Simulation summary

| Crystal | Symmetry | Case | Theory | Volume [Å³/atom] | lab value |
|---|---|---|---|---|---|
| ZrGa2 | I4/mmm | - | r2SCAN | 18 | ZrGa2 (Cmmm): volume 17.69 Å³/atom (diffraction) |
| CdGeS4Sn | #82 | - | r2SCAN+rVV10 | 23 | - |
| Mn2NiO6Tl | #71 | - | r2SCAN | 10 | - |
| SbTl2 | #62 | - | r2SCAN | 32 | - |
| CsBe2Br3Cl2 | C2 | - | r2SCAN+rVV10 | 27 | - |
| Föppl-structure LiO | - | 3 GPa | PBE | 8 | LiO (P63/mmc) at ambient pressure: volume 8.47 Å³/atom (diffraction) |
| F6Rb2Si | #225 | - | PET-MAD-S 1.6 (machine-learned potential) | 16 | - |
| BiSiTe3 | #148 | - | r2SCAN+rVV10 | 34 | - |
| Ir2CuAl | Fm-3m | - | r2SCAN | 13 | - |
| AlBN2 | #115 | - | r2SCAN | 8 | - |
| MoV3O8 | C2/m | -0.75% biaxial strain in the (001) plane | SevenNet-l3i5 (machine-learned potential) | 11 | - |
| AgAu5 | #155 | - | optB86b-vdW | 17 | - |
| Ca3MgO4 | #221 | - | PBEsol | 13 | - |
| BaS4Ta2 | #57 | nonmagnetic calculation | r2SCAN+rVV10 | 22 | - |
| WC-type NNb | #187 | - | r2SCAN | 11 | volume 10.44 Å³/atom (diffraction) |
| FrRaCrF5 | I4/mmm | - | r2SCAN+U+rVV10 | 21 | - |
| AlAs2Cs2Na | #72 | - | PBE | 33 | - |
| InNaSe2 | #166 | biaxial ε_∥ = +2.4%, (0001) plane | PBE | 26 | unstrained InNaSe2 (R-3m): volume 23.79 Å³/atom (diffraction) |
| CsLa2Te3 | P-3m1 | - | BEEF-vdW | 41 | - |
| Ti2AgLi | P4mm | - | r2SCAN+D3(BJ) | 17 | - |
| MnCoNi3Ga4 | P4/mmm | - | r2SCAN | 13 | - |
| tetradymite-type Bi2SeTe2 | - | - | r2SCAN+D3 | 33 | - |
| Be2Sn2Th | #164 | - | r2SCAN | 22 | - |
| Mg3NiO4 | #13 | - | r2SCAN+U | 9 | - |
| Na2S | #15 | - | r2SCAN | 23 | Na2S (Fm-3m): volume 23.39 Å³/atom (diffraction) |
| CsPd5ScTe2 | #123 | - | r2SCAN+rVV10 | 22 | - |
| AgBO4Si | #166 | - | r2SCAN+rVV10 | 11 | - |
| O4Rb2Sr | #70 | - | r2SCAN | 21 | - |
| zincblende BP | - | [111] axis strained uniaxially by +2.4% | PET-OMat-S (machine-learned potential) | 12 | unstrained BP (F-43m): volume 11.68 Å³/atom (diffraction) |
| Be2SeTe | #115 | - | LDA | 19 | - |
| Al3GaO6 | #33 | - | r2SCAN | 9 | - |
| RhNb3S6 | P6322 | - | r2SCAN | 17 | - |